Simulation summary

- Ti2GaN(0001) (P63/mmc)/Cu3Au(100) (Pm-3m), lattice match 3: r2SCAN+rVV10 work of separation 4.50 J/m², shortest distance across 2.51 Å, contact potential 0.318 eV
- AuGaSiSe4 in I-4: r²SCAN electron effective mass 0.17 electron masses
- TaIrGe in P-6m2: r²SCAN phonon-limited resistivity at 300 K 21 μΩ cm
- HfRuIrZn in F-43m: r²SCAN wavelength (dip in reflectance) 470 nm, reflectance (dip in reflectance) 35 %
- Hg2As3Br in C2/c: r2SCAN+rVV10 bulk modulus 47 GPa
- Y7Au2Se2 in Imm2: r²SCAN bulk modulus 67 GPa
- Ba2PrOsO6 in Fm-3m: HSE06 (remark: 4f levels left out) computed least direct gap 2.13 eV
- LaNiSiH in P4/nmm: r²SCAN reflectance (450 nm) 38 %, reflectance (550 nm) 45 %, reflectance (633 nm) 47 %, reflectance (650 nm) 44 %
- Ba4P2O in I4/mmm, (101)-oriented surface, terminated by a half-occupied layer of BaO, with Ba beneath: r2SCAN+rVV10 tensile surface stress averaged over directions 0.5 N/m
- ZrTiSb in I4/mmm: r²SCAN volume 21 Å³ per atom
- Ni5Zn4 in I4/mmm: r²SCAN formation energy -0.2 eV per atom
- LaPd2Au2Zn in Cmmm: r²SCAN reflectance (450 nm) 51 %, reflectance (550 nm) 54 %, reflectance (633 nm) 55 %, reflectance (650 nm) 56 %
- SrPdPtGe2 in P4/nmm: r²SCAN states at the Fermi level per eV per atom of its element (Sr 4d) 0.41, states at the Fermi level per eV per atom of its element (Pd 4d) 0.30, states at the Fermi level per eV per atom of its element (Pt 5d) 0.26, states at the Fermi level per eV per atom of its element (Ge 4s) 0.052, states at the Fermi level per eV per atom of its element (Ge 4p) 0.49
- BiTa7O19 in P-6c2, Bi 4f core level, reference: bismuth, in space group 166: r²SCAN binding energy from the valence band top 157.28 eV, binding energy shift 0.28 eV, initial state part of the shift -0.96 eV, screening part of the shift 1.24 eV
- I4/mcm CuAl2(110) on R-3m Bi2Te2Se(0001): r2SCAN+rVV10 shortest distance across 2.85 Å, interface dipole 0.157 eV
- HfW2Mn9 in R-3m: r²SCAN states at Fermi level with spin-orbit coupling 0.86 per eV per atom, cohesive energy with spin-orbit coupling 4.07 eV/atom
- 1L SnSe2/Ga(010) interface: r2SCAN+rVV10 with HSE06 band edges (remark: the sheet didn't stay whole; this method failed a lab check: a barrier's change between two contacts, against spectra) electron barrier 0.324 eV, hole barrier 1.111 eV
- La2Ni4GeAs3 in P-4m2: r²SCAN (remark: metallic, and in good metals electrons carry most of the heat) bulk over shear modulus 2.13, longitudinal sound speed 5.04 km/s, transverse sound speed 2.70 km/s, mean sound speed 3.02 km/s, Debye temperature 350 K, minimum lattice thermal conductivity 0.88 W/(m K)
- Zr6MoIn in R-3: r²SCAN width of hyperbolic range 0.00 eV, mean interband ε2 from 800 to 2500 nm 53
- CuPtAsO6 in P-31c: r²SCAN magnetic moment 0.2 μB per atom
- chalcopyrite LiAlTe2: r2SCAN+rVV10 shifted to the HSE06 gap refractive index at long wavelengths 2.40, electronic permittivity 5.76, refractive index at 589 nm 2.56, birefringence at long wavelengths 0.012, birefringence at 589 nm 0.025, Abbe number 12
- Na2LiPuBr6 in R3: r2SCAN+rVV10 volume 29 Å³ per atom
- WP in P-6m2: r²SCAN volume 14 Å³ per atom; vs experiment: WP (Pnma): volume 14.39 Å³/atom (diffraction)
- CsLi6NbO6 in R-3m: r²SCAN electron effective mass 3.30 electron masses